{"compound": "low-temperature 4H-SrMnO3", "system": "T = 300 K", "method": "r2SCAN+U", "κph [W/(m·K)]": 3.3, "κL (isotopically pure) [W/(m·K)]": 3.3, "κ_lat (grain size 100 nm) [W/(m·K)]": 2.9, "thermal diffusivity due to phonons [mm²/s]": 1.2, "constant-volume heat capacity [MJ/(m³ K)]": 2.75, "Cv-weighted anharmonic phonon linewidth as % of frequency": 2.6}
{"compound": "beta-TeO2", "method": "r2SCAN+rVV10", "Te–O nearest-neighbor distance [Å]": 1.92}
{"compound": "ZnSiO3", "space_group": "R3c", "method": "GGA-PBEsol", "direction-averaged optical dielectric constant": 4.064, "static refractive index n(0) averaged over directions": 2.016, "birefringence (ne − no)": -0.028, "measured": "ZnSiO3 (amorphous): refractive index 1.65 (at 589 nm)"}
{"compound": "UGeSe4", "space_group": "P2/m", "method": "r2SCAN+rVV10", "electron effective mass along the b axis [m0]": 1.5}
{"compound": "CaB4O7", "space_group": "Pmn21", "system": "(110) surface, ending in BO over 2 O", "method": "r²SCAN", "energy of the lowest unoccupied surface state below the CBM [eV]": 0.86, "tensile surface stress τ averaged over in-plane directions [N/m]": -1.2}
{"compound": "Pb2SSe", "space_group": "C2/m", "method": "HSE06", "calculated smallest valence-to-conduction band gap at the same k-point [eV]": 0.868, "measured": "PbS0.5Se0.5 (alloy, Fm-3m): band gap 0.33 eV (300 K)"}
{"compound": "CaFeCoGe2", "space_group": "I-4m2", "method": "r²SCAN", "N(EF) [per eV per atom]": 0.49}
{"compound": "CsMgH3", "space_group": "R-3m", "method": "r²SCAN", "ΔE(VB1–VB2) [eV]": 0.19}